ordered PbSe0.25Te0.75 [Pm, #6], point defect Sn_Pb (site 3 of 4), on 1 of 16 sublattice sites
functional: HSE
computed largest spacing between adjacent energy levels near the Fermi level: 0.730 eV
computed occupied-unoccupied gap: 0.730 eV

Ca2HgI4 [R-3m], Zn substituting for Hg, 1 in 4
functional: rVV10
computed largest spacing between adjacent energy levels near the Fermi level: 2.120 eV
computed occupied-unoccupied gap: 2.120 eV

InAsS3 [Pnma, #62], point defect Si_As, on 1 of 8 sublattice sites
functional: HSE06+D3(BJ)
remark: doubtful: the cells may be in different spin or electronic states, so their differences needn't come from the stated change
computed largest spacing between adjacent energy levels near the Fermi level: 0.789 eV
total magnetization of the cell: 0.000 Bohr magnetons
highest spin magnetic moment among all atomic sites: 0.082 Bohr magnetons

SrPb2Ti3O9 [Pm, #6], point defect Zr_Ti (site 2 of 3), on 1 of 6 sublattice sites
functional: r²SCAN
computed largest spacing between adjacent energy levels near the Fermi level: 2.561 eV
computed occupied-unoccupied gap: 2.561 eV

ordered AlP0.75As0.25 [I-42m, #121], point defect Ge_Al, on 1 of 16 sublattice sites
functional: HSE
computed largest spacing between adjacent energy levels near the Fermi level: 1.760 eV
computed occupied-unoccupied gap: 0.000 eV

KCaAs [P4/nmm]
functional: HSE
computed largest spacing between adjacent energy levels near the Fermi level: 2.061 eV
computed occupied-unoccupied gap: 2.061 eV

RhSbO4 [P21/c, #14], point defect Ti_Sb, Ti doping level: 25%
functional: DSH
remark: doubtful
computed largest spacing between adjacent energy levels near the Fermi level: 1.071 eV

ordered ZnSe0.375Te0.625 [P3m1, #156]
functional: HSE
computed largest spacing between adjacent energy levels near the Fermi level: 1.509 eV
computed occupied-unoccupied gap: 1.509 eV

bridgmanite (MgSiO3) [Pnma], Ta substituting for Mg, 1 in 8
functional: HSE
remark: doubtful: the moment doesn't fit the electron count, so bands are partly filled on this k-mesh
computed largest spacing between adjacent energy levels near the Fermi level: 5.883 eV
computed occupied-unoccupied gap: 0.000 eV
total magnetization of the cell: 1.25 Bohr magnetons
highest spin magnetic moment among all atomic sites: 0.903 Bohr magnetons
observed: undoped MgSiO3 (enstatite, Pbca): band gap = 8.8 eV (300 K, normal-incidence specular reflectance)

ordered Mg0.5Zn0.5Se [I-42d, #122], point defect Ag_Mg, on 1 of 8 sublattice sites
functional: HSE
computed largest spacing between adjacent energy levels near the Fermi level: 2.235 eV
computed occupied-unoccupied gap: 0.000 eV
total magnetization of the cell: 1 Bohr magnetons
highest spin magnetic moment among all atomic sites: 0.137 Bohr magnetons

Cd3Zn3S2Se4 [Cm]
functional: r²SCAN
computed largest spacing between adjacent energy levels near the Fermi level: 1.510 eV
computed occupied-unoccupied gap: 1.510 eV

Ba2CN2I2 [C2/m, #12], point defect C_I^{0}, 28 atoms/cell
functional: GGA-PBEsol
computed largest spacing between adjacent energy levels near the Fermi level: 1.894 eV
computed occupied-unoccupied gap: 1.894 eV

Cd3Zn5S2Te6 [Cm, #8]
functional: HSE
computed largest spacing between adjacent energy levels near the Fermi level: 1.241 eV
computed occupied-unoccupied gap: 1.241 eV

Cd2ZnTe3 [Pm], I substituting for Te (site 5 of 6), 1 in 12
functional: optB88-vdW
computed largest spacing between adjacent energy levels near the Fermi level: 0.524 eV
computed occupied-unoccupied gap: 0.000 eV

MgCd2HgS4 [I-42m, #121]
functional: HSE
computed largest spacing between adjacent energy levels near the Fermi level: 2.174 eV
computed occupied-unoccupied gap: 2.174 eV

HfTe5, point defect v_Te^{0} (site 3 of 5) in a sheet, 30 atoms/cell
functional: HISS
computed largest spacing between adjacent energy levels near the Fermi level: 1.141 eV
computed occupied-unoccupied gap: 1.141 eV

α-GeTe, point defect Cr_Ge, Cr doping level: 6.25%
functional: HSE
computed largest spacing between adjacent energy levels near the Fermi level: 0.242 eV
computed occupied-unoccupied gap: 0.000 eV
total magnetization of the cell: 4 Bohr magnetons
highest spin magnetic moment among all atomic sites: 3.913 Bohr magnetons
observed: undoped GeTe (distorted rock salt, R3m): band gap = 0.6 eV

US2O9 [P-1], N substituting for O (site 2 of 9), 5.56% N
functional: HSE
remark: doubtful
computed largest spacing between adjacent energy levels near the Fermi level: 2.841 eV

RbScTe2 [P63/mmc, #194], point defect Rb_i^{0}, 32 atoms/cell
functional: GGA-PBEsol
computed largest spacing between adjacent energy levels near the Fermi level: 0.801 eV
computed occupied-unoccupied gap: 0.000 eV

ZrWMoS6, point defect v_S^{0} (next to 2 Mo and 1 W) in a sheet, 27 atoms/cell
functional: HSE
remark: doubtful
computed largest spacing between adjacent energy levels near the Fermi level: 0.495 eV

Cs2Pt3S4 [Fmmm, #69], point defect Te_S, on 1 of 16 sublattice sites
functional: HISS
computed largest spacing between adjacent energy levels near the Fermi level: 3.031 eV
computed occupied-unoccupied gap: 3.031 eV

Na6P2SbSe7 [Cm], middle pair
functional: HSE12s
computed largest spacing between adjacent energy levels near the Fermi level: 0.693 eV
computed occupied-unoccupied gap: 0.693 eV
total magnetization of the cell: 2 Bohr magnetons
highest spin magnetic moment among all atomic sites: 0.306 Bohr magnetons

ordered Sn0.3Ge0.1Si0.6 [Cm, #8], point defect Ge_Si^{0} (site 1 of 6), 30 atoms/cell
functional: HSE
computed largest spacing between adjacent energy levels near the Fermi level: 0.351 eV
computed occupied-unoccupied gap: 0.351 eV

NaLiSn2Br6 [R3, #146]
functional: optPBE-vdW
computed largest spacing between adjacent energy levels near the Fermi level: 2.860 eV
computed occupied-unoccupied gap: 2.860 eV